Ba4Au4BiSb3 (P-43m); hybrid DFT (HSE06); volume: 32 Å³/atom
orthorhombic NdFeO3, T = 300 K; r²SCAN+U; frequency below which heat is carried (50%): 63 cm-1; frequency below which heat is carried (90%): 219 cm-1
orthorhombic Ag4Cl3F (Pmmn); r²SCAN shifted to the HSE06 gap; calculated onset above band gap: 1.18 eV; onset of direct absorption at 10 per μm: 4.13 eV; direct absorption at 589 nm: 0.00 per μm; efficiency of an ideal solar cell 0.5 μm thick by direct absorption: 1.0 %
orthorhombic Gd3O4Br (Cmcm); DFT (r2SCAN); hole mass (along a): 2.5 m_e; hole mass (along b): 2.7 m_e; hole mass (along c): 11 m_e
tetragonal Cd2OS (I-42d); r²SCAN shifted to the HSE06 gap; calculated onset above band gap: 0.06 eV; onset of direct absorption at 10 per μm: 2.50 eV; direct absorption at 589 nm: 7.9 per μm; efficiency of an ideal solar cell 0.5 μm thick by direct absorption: 31.3 %
monoclinic Rb2KTlI4 (P2/m); DFT (LDA); lowest optical phonon at the zone centre (negative if imaginary): 20.91 cm⁻¹; mean electronic relative permittivity: 3.692; long-wavelength refractive index (mean over directions): 1.921
rhombohedral LiNbO3 (R3c), (11-20)-plane biaxial strain: +1%; hybrid DFT (HSE06) (remark: without LO-TO splitting); highest zone-center phonon: 910 cm-1 [observed: unstrained LiNbO3 (R-3): highest zone-centre phonon = 738 cm⁻¹ (powder, Raman scattering)]
orthorhombic RbSm2CuSe4 (Cmcm); r²SCAN+rVV10 and r²SCAN; electron Frohlich coupling: 1.77; electron polaron binding: 39 meV; electron polaron mass: 0.90 m_e; hole Frohlich coupling: 1.76; hole polaron binding: 39 meV; hole polaron mass: 0.90 m_e
Sr3SnO4 (I-43m), (100) surface; DFT (r2SCAN); surface energy: 0.6 J/m2
tetragonal Hf3Si2 (P4/mbm); r²SCAN+rVV10; shear modulus: 106 GPa; Young's modulus: 259 GPa
rhombohedral ZnInPTe (R3m), at the lattice parameters of ZnInPSe; MACE-MPA-0+D3(BJ) (machine-learned potential); bulk modulus: 94 GPa
Mn2FeGe3 (Cmmm); DFT (LDA); formation energy: -0.2 eV/atom
rhombohedral LiRhSe2 (R3m); DFT (PBEsol); elastic constant C13: 33.23 GPa; elastic constant C33: 92.40 GPa; elastic constant C44: 1.64 GPa; Poisson's ratio (Hill average): 0.397
orthorhombic MgSiAsP (I212121); TASK; calculated excess of the least direct gap over the band gap in TASK: 0.00 eV
zircon LuVO4, fluorine substituting for oxygen (F_O); r²SCAN with HSE06 band edges (remark: further charges may be stable); zero phonon line (hole capture at charge 0): 3.48 eV; relaxation energy (hole capture at charge 0): 1.07 eV; mean phonon energy (hole capture at charge 0): 80 meV; lower bound on the Huang Rhys factor (hole capture at charge 0): 13.4; classical barrier to nonradiative capture (hole capture at charge 0): 1.35 eV; emission peak if radiative (hole capture at charge 0): 2.40 eV
Sr2Rh5B2 (R-3m); DFT (r2SCAN); plasma frequency: 3.57 eV; rms Fermi velocity: 3.51 ×10⁵ m/s; resistivity times mean free path: 14.8 ×10⁻¹⁶ Ω m²; lowest plasma frequency: 3.16 eV; highest plasma frequency: 4.29 eV; resistivity times mean free path along best axis: 10.5 ×10⁻¹⁶ Ω m²
AmP3O9 (C2221); DFT (r2SCAN); energy above hull: 0.0 meV/atom; cohesive energy: 5.51 eV/atom; density: 4.55 g/cm³; formation energy with spin-orbit coupling: -2.600 eV/atom
monoclinic Sr2MnTaO6 (C2/m); r²SCAN+U; mean Bader basin volume (Sr): 15.8 Å³; mean Bader basin volume (Mn): 7.6 Å³; mean Bader basin volume (Ta): 8.8 Å³; mean Bader basin volume (O): 12.9 Å³
orthorhombic MnCo4Zn2 (Cmmm); DFT (r2SCAN); quadrupole coupling size (Zn): 5.26 MHz; highest NQR line (Zn): 1.57 MHz
cubic WN2 (Fd-3m); DFT (r2SCAN); lowest optical phonon at the zone centre (negative if imaginary): 63.46 cm⁻¹
tetragonal Ti5CuSn2 (I4/mcm); DFT (PBEsol); density: 6.60 g/cm³; energy above competing phases: 44 meV/atom; states at Fermi level: 1.34 per eV per atom
V3Fe (Pm-3n); DFT (r2SCAN); mean Bader basin volume (V): 11.3 Å³; mean Bader basin volume (Fe): 16.1 Å³
AsSeCl (C2/m), at 2 GPa; DFT (LDA); lowest optical phonon at the zone centre (negative if imaginary): 73.89 cm⁻¹
Ni2CuSn (Fm-3m), +4.5% shear strain between [110] and [001]; hybrid DFT (HSE06); density of states within about 0.2 eV of the Fermi level: 0.367 states/eV per atom; mean Fermi velocity: 9.050 10⁵ m/s; energy relative to the unstrained cell: 8.007 meV/atom; shear stress: 4.384 GPa